DFT results

Task: estimate the DFT (PBEsol) result for Sc4NaSe5 in #160.
Answer: ΔHf -1.65 eV per atom

Task: estimate the DFT (PBE) result for Pb2CdMgO4 in #6 (strained +3.6% in shear between [001] and [010]).
Answer: lowest zone-center optical phonon frequency (negative if imaginary) 46.00 cm⁻¹, average ε∞ 4.764 and direction-averaged n(0) 2.183

Task: estimate the DFT (PBE) result for VZrN2 in #59.
Answer: ΔHf -1.30 eV per atom

Q: What does optB88-vdW give for rhombohedral KNbO3 in R3m (at 4 GPa)?
A: The cell volume per atom is 12.9 Å3/atom.
Experiment gives KNbO3 (P4mm) at ambient pressure a volume of 12.98 Å³/atom (diffraction).